Computed values

Within r2SCAN+rVV10, TiSi2(111) [Fddd]/InSb(110) [F-43m] (remark: this method failed a lab check: work of separation) is found to have a work of separation W_sep of 0.86 J/m2.

Within r2SCAN, monoclinic Cd1 Cu2 Ge1 S2 Se2 (C2) (remark: signs depend on the cell's orientation) is found to have a piezoelectric coefficient d34 of -3.5 pC/N and a piezoelectric coefficient d36 of -3.3 pC/N.

the Y2In/ZnO(10-10) contact was studied in r2SCAN, where its interface energy per unit area equals -6.45 J/m2.

Within r2SCAN+rVV10, monoclinic Bi1 Ca2 Cl8 Na1 (P2/m) is found to have a calculated VBM–CBM gap of 4.07 eV.

Within r2SCAN, WFe4Al3 (P4/mmm) is found to have a bare plasma frequency ω_pl of 3.01 eV, an rms Fermi velocity ⟨v_F²⟩^(1/2) of 2.95 ×10⁵ m/s, a figure of merit ρ_0λ of 17.1 ×10⁻¹⁶ Ω m², a lowest Drude plasma frequency of 2.16 eV, a max. plasma freq. of 3.36 eV and a product of resistivity and electron mean free path along the most favourable axis of 14.4 ×10⁻¹⁶ Ω m².

Within r2SCAN with spin–orbit coupling, conduction electrons in monoclinic Br6 Pb2 Pd1 (P2_1/c) (remark: The undoped crystal's own electrons and holes change the coefficient by 10 μV/K or more up to 10¹⁸ per cm³ at 900 K, and the second set's often at heavier doping and lower temperature too. Those values hang on the gap, and on giving electrons and holes the same relaxation time. r2SCAN usually makes a gap too narrow. HSE06 gives these bands a gap of 2.34 eV) is found to have a Seebeck coefficient S at T = 300 K and doping concentration 1e+18 cm⁻³ of -668 μV/K, a Seebeck coefficient S at T = 300 K and doping concentration 1e+19 cm⁻³ of -470 μV/K, a Seebeck coefficient S at T = 300 K and doping concentration 1e+20 cm⁻³ of -276 μV/K and a Seebeck coefficient S at T = 300 K and doping concentration 1e+21 cm⁻³ of -101 μV/K.

NiMnSe2 (P-3m1) was studied in r2SCAN shifted to the HSE06 gap, where its zero-frequency electronic refractive index equals 3.48, its high-frequency dielectric constant ε_∞ equals 12.1, its real part of the complex refractive index at 589 nm equals 4.20, its long-wavelength birefringence equals 0.037, its birefringence at 589 nm equals 0.172 and its direct-transition absorption onset at α = 1 × 10⁴ cm⁻¹ equals 1.70 eV.

Within r2SCAN, Sc5Mg24 (I-43m) is found to have a PDOS(E_F) of scandium 3d orbitals per eV per atom of Sc of 1.76.

hexagonal P3 Pr1 Zn3 (P6_3/mmc) was studied in r2SCAN, where its average partial charge on praseodymium by Bader partitioning equals 1.72 e, its average partial charge on zinc by Bader partitioning equals 0.66 e and its average partial charge on phosphorus by Bader partitioning equals -1.23 e.

FePt (Pmma) was studied in r2SCAN, where its mean atomic volume equals 13.9 A^3/atom. When FePt (P4/mmm) is measured, the volume is 13.70 Å³/atom (diffraction).

Within r2SCAN, spinel ZnRh2O4 is found to have a strongest infrared line wavenumber of 530 1/cm, an intensity of the strongest infrared line of 3577 km/mol, a total IR intensity of 3763 km/mol and a highest infrared-active longitudinal optical mode frequency of 626 1/cm.

Within PBEsol+DMFT, ZrTi5AlP2 (Amm2) is found to have a maximum long-time d-shell magnetic moment in the paramagnetic phase of 0.130 μB, a largest instantaneous d-shell moment m_inst of 1.657 μB and an effective mass enhancement of 1.189.

orthorhombic In3 P1 Te3 (Pmn2_1) was studied in r2SCAN with spin–orbit coupling, where its VB spin splitting equals 19 meV, its linear-in-k valence-band spin-splitting parameter equals 0.86 eV Å, its spin splitting Δ_CB equals 15 meV and its CB spin-splitting coefficient α equals 0.99 eV Å.

Within HSE06+D3(BJ), Nb substituting for Ti (next to 3 Se and 3 Te) in Ti2Pd3Te8Se2 (P3m1) (1 in 6) is found to have a substitutional energy of 1.49 eV.

Within r2SCAN, tetragonal Co1 Cu1 Sc6 (I4/mmm) is found to have an unsigned quadrupole coupling constant (QCC) of Cu of 6.87 MHz and a highest NQR transition frequency for Cu of 3.43 MHz.

Within r2SCAN+rVV10, amorphous Si56Ca32Al12 oxide (remark: a learned potential made the glass; this method failed its lab check; its conductivities tend to be low) is found to have an Allen–Feldman thermal conductivity κ_AF at T = 100 K of 0.446 W/m·K, an Allen–Feldman thermal conductivity κ_AF at T = 150 K of 0.606 W/m·K, an Allen–Feldman thermal conductivity κ_AF at T = 200 K of 0.712 W/m·K, an Allen–Feldman thermal conductivity κ_AF at T = 250 K of 0.786 W/m·K, an Allen–Feldman thermal conductivity κ_AF at T = 400 K of 0.911 W/m·K and an Allen–Feldman thermal conductivity κ_AF at T = 500 K of 0.955 W/m·K.